Simulation summary

1. V₇Ni in I4/mmm: PBEsol+DMFT electronic specific-heat coefficient γ 21.224 mJ/(mol K²)
2. Ca(OH)₂-II: r²SCAN heat capacity at 50 K and constant volume 8.0 J/(mol K), heat capacity at 100 K and constant volume 31.0 J/(mol K), heat capacity at 200 K and constant volume 61.5 J/(mol K), heat capacity at 298 K and constant volume 77.5 J/(mol K), heat capacity at 600 K and constant volume 97.0 J/(mol K), heat capacity at 1000 K and constant volume 106.0 J/(mol K) [measured: Ca(OH)2 (P-3m1): heat capacity 87.5 J/(mol K) (298.15 K, evaluated compilation)]
3. Ir2TiSn in I4/mmm: r²SCAN ΔE_hull 37 meV per atom, crystal binding energy relative to isolated atoms 6.20 eV/atom, DOS(EF) 0.15 per eV per atom, band value of the electronic specific heat coefficient 1.36 mJ/(mol K²), volumetric mass density 14.55 g/cm^3, ΔHf (incl. SOC) -0.626 eV/atom
4. V₂BC in Amm2, at the lattice parameters of Ti₂BC: PBEsol+DMFT electronic specific-heat coefficient γ 7.968 mJ/(mol K²)
5. La₂CoIr₃As₄ in P4̄m2: r²SCAN ΔE_hull 39 meV per atom, crystal binding energy relative to isolated atoms 5.41 eV/atom, DOS(EF) 0.44 per eV per atom, band value of the electronic specific heat coefficient 10.4 mJ/(mol K²), volumetric mass density 10.86 g/cm^3, ΔHf (incl. SOC) -0.855 eV/atom
6. Mg₄Ta₂Ni₃Pd₃ in P4/mmm, at the lattice parameters of Mg₄Ta₂Pd₃Pt₃: PBEsol+DMFT electronic specific-heat coefficient γ 18.07 mJ/(mol K²)
7. RhIrBi₆ in P1̄: r2SCAN+rVV10 ΔE_hull 102 meV per atom, crystal binding energy relative to isolated atoms 3.60 eV/atom, DOS(EF) 0.47 per eV per atom, band value of the electronic specific heat coefficient 8.88 mJ/(mol K²), volumetric mass density 11.89 g/cm^3, ΔHf (incl. SOC) 0.032 eV/atom
8. Tm₅Os₄Ge₁₀ in P4/mbm: r²SCAN (remark: 4f levels left out) ΔE_hull 7 meV per atom, DOS(EF) 0.48 per eV per atom, band value of the electronic specific heat coefficient 21.5 mJ/(mol K²), volumetric mass density 10.85 g/cm^3, ΔHf (incl. SOC) -0.591 eV/atom
9. Pt₃Ir₂Co in Cmmm: PBEsol+DMFT electronic specific-heat coefficient γ 37.506 mJ/(mol K²)
10. Ta₂FeCo in Amm2: r²SCAN ΔE_hull 149 meV per atom, crystal binding energy relative to isolated atoms 6.34 eV/atom, DOS(EF) 0.69 per eV per atom, band value of the electronic specific heat coefficient 6.48 mJ/(mol K²), volumetric mass density 14 g/cm^3, ΔHf (incl. SOC) -0.020 eV/atom
11. BaAlSi4O3N5 in Cmc21: r²SCAN heat capacity at 50 K and constant volume 29 J/(mol K), heat capacity at 100 K and constant volume 73 J/(mol K), heat capacity at 200 K and constant volume 151 J/(mol K), heat capacity at 298 K and constant volume 210 J/(mol K), heat capacity at 600 K and constant volume 295 J/(mol K), heat capacity at 1000 K and constant volume 328 J/(mol K)
12. NaBaMgGaSe₄ in I4̄: r2SCAN, harmonic, at constant volume harmonic heat capacity CV at 298 K (r2SCAN) 189.6 J/(mol K)
13. NiAuF in Pmn2₁: r²SCAN ΔE_hull 266 meV per atom, crystal binding energy relative to isolated atoms 3.85 eV/atom, DOS(EF) 0.27 per eV per atom, band value of the electronic specific heat coefficient 1.89 mJ/(mol K²), volumetric mass density 10.53 g/cm^3, ΔHf (incl. SOC) -0.863 eV/atom
14. YPd2Ga in R-3m: r²SCAN ΔE_hull 57 meV per atom, crystal binding energy relative to isolated atoms 4.65 eV/atom, DOS(EF) 0.49 per eV per atom, band value of the electronic specific heat coefficient 4.60 mJ/(mol K²), volumetric mass density 8.25 g/cm^3
15. Sc₄MgB₄ON₂ in P3̄m1: r2SCAN, harmonic, at constant volume harmonic heat capacity CV at 298 K (r2SCAN) 210 J/(mol K)
16. In2RhS4 in Imma: r²SCAN ΔE_hull 45 meV per atom, crystal binding energy relative to isolated atoms 3.82 eV/atom, DOS(EF) 0.29 per eV per atom, band value of the electronic specific heat coefficient 4.83 mJ/(mol K²), volumetric mass density 5.13 g/cm^3
17. NiRe₂O₈ in C2/m: r2SCAN+U+rVV10 vibrational entropy at 50 K 32 J/(mol K), vibrational entropy at 100 K 85 J/(mol K), vibrational entropy at 200 K 179 J/(mol K), vibrational entropy at 298 K 252 J/(mol K), vibrational entropy at 600 K 409 J/(mol K), vibrational entropy at 1000 K 539 J/(mol K)
18. Ti2AlC MAX phase in P63/mmc: PBEsol+DMFT electronic specific-heat coefficient γ 3.312 mJ/(mol K²) [measured: Sommerfeld coefficient 4.6 mJ/(mol K²) (MAX phase, low-temperature heat capacity)]
19. La2Rh2SiGeN2 in Imma, at 5 GPa: PBEsol+DMFT electronic specific-heat coefficient γ 6.184 mJ/(mol K²)
20. Ru₂Mn in P3̄m1, at the lattice parameters of Fe₂Mn: PBEsol+DMFT electronic specific-heat coefficient γ 32.70 mJ/(mol K²)
21. UIrAl in P-62m: r²SCAN ΔE_hull 0.0 meV per atom, crystal binding energy relative to isolated atoms 6.20 eV/atom, DOS(EF) 0.60 per eV per atom, band value of the electronic specific heat coefficient 4.23 mJ/(mol K²), volumetric mass density 13.34 g/cm^3, ΔHf (incl. SOC) -0.846 eV/atom
22. LiY₄Se₅ in I4/m: r²SCAN ΔE_hull 1 meV per atom, crystal binding energy relative to isolated atoms 5.08 eV/atom, DOS(EF) 0.32 per eV per atom, band value of the electronic specific heat coefficient 7.4 mJ/(mol K²), volumetric mass density 5.37 g/cm^3
23. La4Zn3In in R-3m: r²SCAN ΔE_hull 21 meV per atom, crystal binding energy relative to isolated atoms 3.22 eV/atom, DOS(EF) 1.20 per eV per atom, band value of the electronic specific heat coefficient 22.56 mJ/(mol K²), volumetric mass density 6.50 g/cm^3
24. pyrite-type MgSe2 in Pa-3: r²SCAN vibrational entropy at 50 K 10.2 J/(mol K), vibrational entropy at 100 K 33.6 J/(mol K), vibrational entropy at 200 K 73.2 J/(mol K), vibrational entropy at 298 K 100.2 J/(mol K), vibrational entropy at 600 K 150.9 J/(mol K), vibrational entropy at 1000 K 188.7 J/(mol K)
25. SrEr₂O₄ in Pnma: r²SCAN vibrational entropy at 50 K 12.6 J/(mol K), vibrational entropy at 100 K 46.2 J/(mol K), vibrational entropy at 200 K 112.7 J/(mol K), vibrational entropy at 298 K 166.6 J/(mol K), vibrational entropy at 600 K 277.2 J/(mol K), vibrational entropy at 1000 K 364.0 J/(mol K)
26. IrAg2Zn3 in Cmmm: r²SCAN ΔE_hull 72 meV per atom, crystal binding energy relative to isolated atoms 2.99 eV/atom, DOS(EF) 0.23 per eV per atom, band value of the electronic specific heat coefficient 3.24 mJ/(mol K²), volumetric mass density 11.25 g/cm^3, ΔHf (incl. SOC) -0.107 eV/atom
27. Y20Ge12C in P2/m: r²SCAN ΔE_hull 3 meV per atom, crystal binding energy relative to isolated atoms 5.07 eV/atom, DOS(EF) 0.49 per eV per atom, band value of the electronic specific heat coefficient 37.9 mJ/(mol K²), volumetric mass density 5.47 g/cm^3
28. Sr₂Mn₃O₈ in C2/m: r2SCAN+U vibrational entropy at 50 K 12 J/(mol K), vibrational entropy at 100 K 48 J/(mol K), vibrational entropy at 200 K 139 J/(mol K), vibrational entropy at 298 K 225 J/(mol K), vibrational entropy at 600 K 417 J/(mol K), vibrational entropy at 1000 K 575 J/(mol K)
29. CoNi₂Pt₆ in P1̄: r²SCAN ΔE_hull 45 meV per atom, crystal binding energy relative to isolated atoms 5.44 eV/atom, DOS(EF) 0.92 per eV per atom, band value of the electronic specific heat coefficient 19.62 mJ/(mol K²), volumetric mass density 17.71 g/cm^3, ΔHf (incl. SOC) -0.081 eV/atom
30. 59.9HfO₂–27.1SiO₂–13Al₂O₃ glass (mol%): r2SCAN+rVV10 (remark: a learned potential made the glass) lattice vibrational entropy at 300 K 2.09 k_B per atom, ZPVE 81.4 meV per atom
31. Hf₅TiS₆ in P6̄2m, +2% biaxial strain parallel to (0001): PBEsol+DMFT electronic specific-heat coefficient γ 1.98 mJ/(mol K²)
32. FeZn₃ in P6₃/mmc: a learned potential, harmonic, on a structure that the potential relaxed and DFT didn't ω_upper/ω_lower of the lowest phonon gap (MLIP, 1 if none) 1, ZPE (MLIP) 28.5 meV per atom, vibrational contribution to the entropy at T = 298 K (ML potential) 137.2 J/(mol K)